Computed values

compound	symmetry	system	theory	remark	result	experimental value
AlInN2	#166	-	PBEsol	without LO-TO splitting	highest zone-center phonon 607 cm⁻¹	-
AgAuP3	#12	-	r2SCAN	-	magnetic moment 0.0 μB per atom	-
CsAu	#221	-	HSE06@PBE	-	calculated band gap 1.0 eV	optical gap 2.6 eV (CsCl type, 298 K)
anti-CdI2-type Ta2C	-	under uniaxial strain of +3% in the [0001] direction, other dimensions fixed	PBEsol	-	phonon-limited resistivity at 300 K 17 μΩ cm	unstrained Ta2C (P-3m1): resistivity 49 μΩ cm (293 K)
AgF	I-4m2	-	r2SCAN	-	volume 15 Å³ per atom	AgF (Fm-3m): volume 14.89 Å³/atom (diffraction)
ScTe	#129	-	PBEsol	-	logarithmic mean energy of the phonons that couple 11.5 meV; London penetration depth without defects 64 nm; coherence length without defects 1314 nm; product of λ and the phonons' mean square energy 98 meV²	-
LiLu3O4	#221	-	r2SCAN	-	root-mean-square Fermi velocity 9.75 10⁵ m/s	-
kotulskite (PdTe)	#194	(0001)-plane biaxial strain: +1.5%	LDA	-	density of states within about 0.2 eV of the Fermi level 0.509 states/eV per atom; mean Fermi velocity 5.900 10⁵ m/s; energy relative to the unstrained cell 5.234 meV/atom; mean in-plane stress, positive in tension 2.809 GPa	-
NaSbTe2	#43	-	DD-r2SCANH with spin-orbit coupling	-	excess of the least direct gap over the band gap by DD-r2SCANH 0.06 eV	-
CaLa2S4	#36	-	r2SCAN	-	volume 26 Å³ per atom	-
PdGe2	#205	-	PBE	-	density 7.28 g/cm³; energy above competing phases 181 meV/atom; cohesive energy 3.85 eV/atom; states at Fermi level 0.50 per eV per atom	-
MoTe2	-	two-dimensional (2D) nanosheet, bilayer, one layer rotated by 180°, Te directly above Mo	rev-vdW-DF2	-	calculated smallest direct gap 1.082 eV	-
Bi2S3	-	two-dimensional (2D) nanosheet, untwisted bilayer, S over a subsurface S site of the other layer	PBE+D3(BJ)	-	binding energy of the two layers 0.344 J/m²	-
Ac2PtSi3	#191	-	r2SCAN	-	formation energy -1.0 eV per atom	-
NaMgP	#189	-	r2SCAN	-	magnetic moment 0.0 μB per atom	-
YbTe	#216	-	PBE	-	density 5.62 g/cm³; cohesive energy 3.29 eV/atom	-
CeFe2P2	#139	-	PBE	-	density 7.03 g/cm³; cohesive energy 5.25 eV/atom; states at Fermi level 0.68 per eV per atom	-
Ta5NbMn6C2	I41md	double counting: fixed, kelvin: 600	PBEsol+DMFT at 600 K with a fixed double counting, paramagnetic	-	paramagnet's gap by DMFT 0.0 eV; mass enhancement by DMFT 2.5; electronic heat capacity coefficient γ by DMFT, per formula unit 141.2 mJ/(mol K²); lasting local moment by DMFT 1.6 μB; instantaneous local moment by DMFT 2.59 μB	-
CdMgZn2Se4	#111	-	GLLB-SC	-	hole mass (harmonic mean over directions) 0.352 m_e	-
TiTaO4	#12	-	r2SCANh	-	magnetic moment 0.1 μB per atom	-
Cr2SiB2	#59	-	r2SCAN	-	formation energy -0.3 eV per atom	-
antiperovskite K3AuO	-	at 3 GPa	PBEsol	-	calculated band gap 0.3 eV	-
CaYS2	#166	-	r2SCAN+rVV10	-	formation energy -2.4 eV per atom	-
La2InSn2	Immm	-	r2SCAN	-	formation energy -0.8 eV per atom	-
BaSrHfZrO6	#216	-	r2SCAN	-	electron effective mass 0.51 electron masses	-
WTiC2	Pmm2	-	PW91	-	density of states within about 0.2 eV of the Fermi level 0.823 states/eV per atom; mean Fermi velocity 2.662 10⁵ m/s	-
cubic ScN	-	spin polarization neglected	r2SCAN	-	density 4.30 g/cm³; cohesive energy 6.59 eV/atom	ScN (B1, Fm-3m): density 4.21 g/cm³; ScN (rock-salt, Fm-3m): cohesive energy 6.7 eV per atom
CuAu-ordered GaAlN2	P-4m2	+2.4% biaxial strain in the (001) plane, other dimensions held	PET-OMat-S (machine-learned potential)	-	energy relative to the unstrained cell 15.55 meV/atom; mean in-plane stress, positive in tension 8.825 GPa	-
ScFeC	P42/mmc	-	r2SCAN	-	calculated band gap 0.0 eV	-
Ag2Fe3O2F7	#46	-	r2SCAN+U	-	volume 13 Å³ per atom	-
TaTe2	#164	-	r2SCAN+D4	-	largest atomic moment 0.46 μB; magnetisation 0.00 T; size of the spin polarisation at Fermi level 0.0 %; lead of parallel spins over the best other order 0.0 meV per magnetic atom	-
Y2C	R-3m	+3% uniaxial strain along [0001]	PBEsol	-	phonon-limited resistivity at 300 K 42 μΩ cm	unstrained Y2C (R-3m): resistivity 217 μΩ cm (polycrystal, 300 K)